Simulation summary

Task: estimate the r2SCAN+rVV10 result for Ca2AgBiSe4 (P2/m).
Answer: energy above hull 81 meV/atom, cohesive energy 3.87 eV/atom, density 5.83 g/cm³ and formation energy with spin-orbit coupling -1.212 eV/atom

Q: What does r²SCAN give for gadolinium vanadate (GdVO4) (I4_1/a) (calculated at 300 K)?
A: The lattice thermal conductivity (a) is 6.7 W/(m K), the lattice thermal conductivity (b) is 6.7 W/(m K) and the lattice thermal conductivity (c) is 5.3 W/(m K).
Experimentally, GdVO4 (I41/amd) has a thermal conductivity of 8.5 W/(m K) (in the basal plane, 295 K, quasi-one-dimensional flash method) and a thermal conductivity of 9.5 W/(m K) (single crystal, along c, undoped, approximate literature average).

Task: estimate the r2SCAN+rVV10 with dielectric-dependent hybrid r2SCAN band edges result for a tetragonal zinc tin antimonide (110)/tetragonal copper indium telluride (110) heterostructure (remark: not checked against measurements).
Answer: valence offset (film less substrate) 0.35 eV and conduction offset (film less substrate) -0.11 eV

Task: estimate the r2SCAN + SOC result for holes in the valence band of tetragonal barium carbide.
Answer: Seebeck coefficient at 300 K (doping 1e+18 per cm³) 826 μV/K, Seebeck coefficient at 300 K (doping 1e+19 per cm³) 628 μV/K, Seebeck coefficient at 300 K (doping 1e+20 per cm³) 429 μV/K and Seebeck coefficient at 300 K (doping 1e+21 per cm³) 227 μV/K

Task: estimate the r2SCAN+rVV10 with HSE06 band edges result for the point defect Ag_Cd in rubidium cadmium chloride (RbCdCl3) (Pnma) (at the defect's most favorable μ limit).
Answer: formation energy with Fermi level at valence band top (charge +1) -0.13 eV, formation energy with Fermi level at valence band top (charge 0) 0.71 eV and formation energy with Fermi level at valence band top (charge -1) 2.84 eV

Q: What does r2SCAN with HSE06 band edges give for the point defect Vac_V in barium vanadium oxide (BaV8O21) (P-1) (Wyckoff 2i, at 0.46 0.18 0.08 in direct coordinates) (remark: further charges may be stable)?
A: The unpaired electrons (charge +1) is 0.00 and the unpaired electrons (charge -1) is 2.

Q: What does PET-MAD-S 1.6 (machine-learned potential) give for Ge5Pb3C6 (Cm) (remark: doubtful: the cell is unstable against strain in DFT)?
A: The shear modulus (Hill average) is 23.61 GPa, the Young's modulus (Hill average) is 62.69 GPa, the Poisson's ratio (Hill average) is 0.328, the longitudinal speed of sound in a polycrystal is 3.552 km/s, the transverse speed of sound in a polycrystal is 1.799 km/s and the elastic Debye temperature is 232.7 K.

Q: What does r²SCAN give for CaMgGa intermetallic (Pnma)?
A: The mean Bader basin volume (Ca) is 16.0 Å³, the mean Bader basin volume (Mg) is 9.9 Å³ and the mean Bader basin volume (Ga) is 47.3 Å³.

Task: estimate the r²SCAN result for LiPd7 intermetallic (Fm-3m).
Answer: shear modulus 58 GPa and Young's modulus 156 GPa

Q: What does r2SCAN+rVV10 with HSE06 band edges give for the point defect Sc_i in strontium scandium phosphide (Sr3ScP3) (P2_1/c) (remark: further charges may be stable)?
A: The emission width at 300 K (hole capture at charge +2) is 0.27 eV.

Q: What does r²SCAN give for NbP2S8 (P-4n2) (remark: signs depend on the cell's orientation)?
A: The Pockels coefficient (r51) is -0.93 pm/V and the Pockels coefficient (r13) is -0.53 pm/V.

Q: What does r²SCAN give for HfNbFe2 intermetallic (Fm-3m)?
A: The colour CIELAB (L*) is 80, the colour CIELAB (a*) is 3, the colour CIELAB (b*) is 0.00 and the colour CIELAB (C*) is 3.

Q: What does r²SCAN give for calcium palladium arsenide (Ca2Pd3As5) (Ibam)?
A: The states at the Fermi level per eV per atom of its element (Ca 3d) is 0.16, the states at the Fermi level per eV per atom of its element (Pd 4d) is 0.34, the states at the Fermi level per eV per atom of its element (As 4s) is 0.061 and the states at the Fermi level per eV per atom of its element (As 4p) is 0.43.

Task: estimate the r²SCAN result for Ag2BeGeS4 (I-4).
Answer: field gradient Vzz (Be) 0.006 ×10²¹ V/m², field gradient's asymmetry (Be) 0.00, quadrupole coupling size (Be) 0.0080 MHz, highest NQR line (Be) 0.004 MHz, field gradient Vzz (Ge) -0.30 ×10²¹ V/m² and field gradient's asymmetry (Ge) 0.00

Task: estimate the G0W0@r2SCAN result for BaPb2Bi2 (I4/mmm) (start: r²SCAN).
Answer: lifetime of electrons at 2 eV by G0W0 8.1 fs, inelastic mean free path of electrons at 2 eV by G0W0 4.2 nm, lifetime of holes at 2 eV by G0W0 5.3 fs, inelastic mean free path of holes at 2 eV by G0W0 2.8 nm and inelastic mean free path of electrons at 5 eV by G0W0 1.19 nm

Task: estimate the r2SCAN+rVV10 result for N2S3O2 (C2/c).
Answer: nearest neighbours (S–O) 1.47 Å and nearest neighbours (N–S) 1.54 Å